Task: estimate the r²SCAN result for C2FeLaMn (I-4m2, #119).
Answer: energy above hull 101 meV/atom, cohesive energy 5.55 eV/atom, states at Fermi level 0.38 per eV per atom, unenhanced Sommerfeld coefficient 4.50 mJ/(mol K²) and density 7.21 g/cm³

Task: estimate the r²SCAN result for FeNi8Pd3 (Pm).
Answer: energy above hull 100 meV/atom, cohesive energy 4.48 eV/atom, states at Fermi level 0.92 per eV per atom, unenhanced Sommerfeld coefficient 25.9 mJ/(mol K²) and density 9.82 g/cm³

Q: What does r2SCAN, harmonic give for Be8CoNi4 (I4/mmm, #139)?
A: The ratio of the lowest phonon gap's upper edge to its lower (1 if there is no gap) by r2SCAN is 1.32, the zero-point energy by r2SCAN is 71.5 meV per atom, the vibrational entropy at 298 K by r2SCAN is 207 J/(mol K) and the harmonic heat capacity per volume at 298 K by r2SCAN is 3.62 MJ/(m³·K).

Task: estimate the r²SCAN result for Co3Ge2La (P63/mmc, #194).
Answer: energy above hull 65 meV/atom, cohesive energy 4.69 eV/atom, states at Fermi level 0.91 per eV per atom, unenhanced Sommerfeld coefficient 12.90 mJ/(mol K²) and density 7.68 g/cm³

Q: What does r2SCAN+rVV10 give for BeCrCs2S4 (Fddd, #70)?
A: The isochoric heat capacity (50 K) is 71.2 J/(mol K), the isochoric heat capacity (100 K) is 114.4 J/(mol K), the isochoric heat capacity (200 K) is 157.6 J/(mol K), the isochoric heat capacity (298 K) is 176.0 J/(mol K), the isochoric heat capacity (600 K) is 192.8 J/(mol K) and the isochoric heat capacity (1000 K) is 196.8 J/(mol K).

Q: What does r2SCAN+rVV10 give for melt-quenched amorphous Ga28Sb27Te39Se6 (remark: a learned potential made the glass)?
A: The vibrational entropy at 300 K is 5.38 k_B per atom and the zero-point energy is 21.5 meV/atom.

Q: What does r²SCAN give for westerveldite (AsFe)?
A: The isochoric heat capacity (50 K) is 7.8 J/(mol K), the isochoric heat capacity (100 K) is 26.4 J/(mol K), the isochoric heat capacity (200 K) is 41.6 J/(mol K), the isochoric heat capacity (298 K) is 46.0 J/(mol K), the isochoric heat capacity (600 K) is 48.8 J/(mol K) and the isochoric heat capacity (1000 K) is 49.6 J/(mol K).
Experimentally, it has a heat capacity of 50.36 J/(mol K) (westerveldite, 298.15 K).

Q: What does PBEsol+DMFT give for Co4MoRu2W (Amm2, #38)?
A: The electronic heat capacity coefficient γ is 23.184 mJ/(mol K²).

Task: estimate the PBEsol+DMFT result for the (010) surface of Ni4Ru (Immm, #71) (3.5 Å film).
Answer: electronic heat capacity coefficient γ 56.15 mJ/(mol K²)

Task: estimate the r2SCAN+rVV10, harmonic result for GeIn2Te (I-42d, #122).
Answer: ratio of the lowest phonon gap's upper edge to its lower (1 if there is no gap) by r2SCAN 1.19, zero-point energy by r2SCAN 22.9 meV per atom and vibrational entropy at 298 K by r2SCAN 172.8 J/(mol K)

Task: estimate the r2SCAN+U result for NiFe(BO3)2 (R-3).
Answer: energy above hull 51 meV/atom, states at Fermi level 0.17 per eV per atom, unenhanced Sommerfeld coefficient 4.1 mJ/(mol K²) and density 4.38 g/cm³

Q: What does PBEsol+DMFT give for CaCoFeGe2 (I-4m2) (on the lattice of CaIrFeGe2)?
A: The electronic heat capacity coefficient γ is 13.080 mJ/(mol K²).

Task: estimate the r2SCAN with the coupling to phonons result for orthorhombic B2Ru.
Answer: Sommerfeld coefficient γ in r2SCAN 1.77 mJ/(mol K²)
In experiments on it, the Sommerfeld coefficient is 1.65 mJ/(mol K²) (from 0.085 to 3 K, from the heat capacity, on a polycrystal).

Task: estimate the GGA-PBEsol result for BaMgGe (F-43m).
Answer: mean linear thermal expansion coefficient at 300 K 17.05 10⁻⁶/K, mean Grüneisen parameter at 300 K 1.376, heat capacity at constant pressure at 300 K 73.80 J/(mol K) and entropy at 298.15 K 121.62 J/(mol K)

Q: What does r²SCAN give for GaPt2Sc4 (R-3m, #166)?
A: The energy above hull is 53 meV/atom, the cohesive energy is 5.32 eV/atom, the states at Fermi level is 0.62 per eV per atom, the unenhanced Sommerfeld coefficient is 10.15 mJ/(mol K²), the density is 7.67 g/cm³ and the formation energy with spin-orbit coupling is -0.987 eV/atom.

Q: What does PBEsol+DMFT give for Ru3Ni (I4/mmm) (at 2 GPa)?
A: The electronic heat capacity coefficient γ is 17.428 mJ/(mol K²).